Calculated properties

PBEsol+D3(BJ) run on In4GeSb2S (space group I-42m) finished: lowest optical phonon at the zone centre (negative if imaginary) = 35.43 cm⁻¹
r2SCAN+D3(BJ) run on InGa7Se6S2 (space group P3m1), +1% uniaxial strain along [11-20] (remark: without LO-TO splitting) finished: highest zone-center phonon frequency = 327 cm⁻¹
r2SCAN+rVV10 run on KSn2Se4 (space group Cm) finished: electrons per atom (filled shells, K 3p) = 6.0, band centre from the valence band top (filled shells, K 3p) = -13.19 eV, electrons per atom (filled shells, Sn 5s) = 1.4, band centre from the valence band top (filled shells, Sn 5s) = -7.12 eV, electrons per atom (filled shells, Sn 5p) = 2.0, electrons per atom (filled shells, Se 4p) = 4.6
PET-OMat-S (machine-learned potential) run on EuCu2Ga2 (space group P4/nmm) finished: volume = 18.3 Å³ per atom
DFT (r2SCAN) run on ErMoO4F (space group P21/c), at 300 K finished: median free path (heat carriers) = 27 nm, median speed (heat carriers) = 2.4 km/s, median lifetime (heat carriers) = 9.8 ps
HSE06 + SOC run on orthorhombic BaZn2As2, conduction-band electrons finished: Seebeck coefficient at 900 K (doping 1e+18 per cm³) = -423 μV/K, Seebeck coefficient at 900 K (doping 1e+19 per cm³) = -345 μV/K, Seebeck coefficient at 900 K (doping 1e+20 per cm³) = -168 μV/K
r2SCAN with HSE06 band edges run on ordered inverse spinel MgGa2O4 (space group P4122), oxygen interstitial (O_i), in the growth regime where the defect forms most readily (remark: further charges may be stable) finished: formation energy with Fermi level in mid gap = 3.80 eV
DFT (r2SCAN) run on Ta2Se2S (space group P21/m) finished: unscreened plasma energy of free electrons = 2.06 eV, least unscreened plasma energy over polarisations = 1.19 eV, lowest plasmon = 21.72 eV, sunlight absorbed by an opaque piece = 60 %, daylight through a 10 nm film = 42 %, width of hyperbolic range = 0.00 eV
HSE06 + SOC run on β-SeO2 (space group Pmc21), electrons finished: Seebeck coefficient at 600 K (doping 1e+18 per cm³) = -710 μV/K, Seebeck coefficient at 600 K (doping 1e+19 per cm³) = -512 μV/K, Seebeck coefficient at 600 K (doping 1e+20 per cm³) = -316 μV/K, Seebeck coefficient at 600 K (doping 1e+21 per cm³) = -141 μV/K
r2SCAN with HSE06 band edges run on K3P6N11 (space group P4132), potassium interstitial (K_i), host decomposition products as atomic reservoirs finished: formation energy with Fermi level at valence band top (charge 0) = 3.61 eV, formation energy with Fermi level at valence band top (charge -1) = 9.57 eV
r2SCAN+rVV10 run on Ba4RhCuZn2 (space group P-6m2) finished: interband ε2 (3 eV) = 5.3, interband ε2 (5 eV) = 2.1
DFT (r2SCAN) run on LaYPdPt (space group Amm2) finished: wavelength (dip in reflectance) = 720 nm, reflectance (dip in reflectance) = 43 %
r2SCAN+rVV10 run on K3Ce3TiS8 (space group R-3m) finished: net magnetic moment = 0.20 μB per atom
SevenNet-0 (machine-learned potential) run on Ba2AgAuSb2 (space group Pc), under uniaxial strain of -0.5% in the [100] direction finished: lowest optical phonon at the zone centre (negative if imaginary) = 29.30 cm⁻¹
DFT-PBEsol run on CdHg2Zn2Te5 (space group Imm2) finished: lowest optical phonon at the zone centre (negative if imaginary) = 17.96 cm⁻¹, mean lattice thermal conductivity at 300 K = 1.543 W/(m K), mean lattice thermal conductivity at 300 K with a single isotope of each element = 1.560 W/(m K)
HSE06 + SOC run on BaLa2In2S7 (space group Pbam), hole carriers finished: Seebeck coefficient at 600 K (doping 1e+18 per cm³) = 642 μV/K, Seebeck coefficient at 600 K (doping 1e+19 per cm³) = 446 μV/K, Seebeck coefficient at 600 K (doping 1e+20 per cm³) = 266 μV/K, Seebeck coefficient at 600 K (doping 1e+21 per cm³) = 133 μV/K
r2SCAN+rVV10 run on Y4PtPTe2 (space group P2/m) finished: interband ε2 (3 eV) = 11, interband ε2 (5 eV) = 10
r2SCAN+rVV10 run on WMo3Se8 (space group P-6m2) finished: elastic constant (C11) = 190 GPa, elastic constant (C12) = 45.2 GPa, elastic constant (C13) = 11.3 GPa, elastic constant (C33) = 48.1 GPa, elastic constant (C44) = 15.7 GPa
DFT (r2SCAN) run on MoMn2 (space group P63/mmc) finished: largest atomic moment = 2.87 μB, magnetisation = 0.00 T, size of the spin polarisation at Fermi level = 0.00 %
DFT (r2SCAN) run on 4H-SiC, vacancy on the silicon sublattice adjacent to vanadium on the silicon site (remark: V_Si–v_Si(0) can rearrange into a lower defect; V_Si–v_Si can rearrange into a lower defect; v_Si can rearrange into a lower defect) finished: binding energy (positive if they attract) (V_Si(0) + v_Si(0) → V_Si–v_Si(0)) = 1.19 eV
GFN1-xTB (tight binding) run on 1T-NbS2, under uniaxial strain of -1% in the [11-20] direction finished: volume = 15.3 Å³ per atom
r2SCAN+rVV10 run on P63/mmc Ti2AlC(0001)/Pm-3m HfIr3(110) interface finished: work of separation = 5.77 J/m², shortest distance across = 2.37 Å, contact potential = 0.08 eV
DFT (r2SCAN) run on InSe, sheet (remark: without LO-TO splitting) finished: highest zone-center phonon frequency = 227 cm⁻¹
DFT (r2SCAN) run on cubic CeO2, -0.8% isotropic strain within the (001) plane finished: calculated smallest direct gap = 2.291 eV [expt.: unstrained CeO2 (fluorite, Fm-3m): smallest direct gap = 3.37 eV (powder, diffuse reflectance)]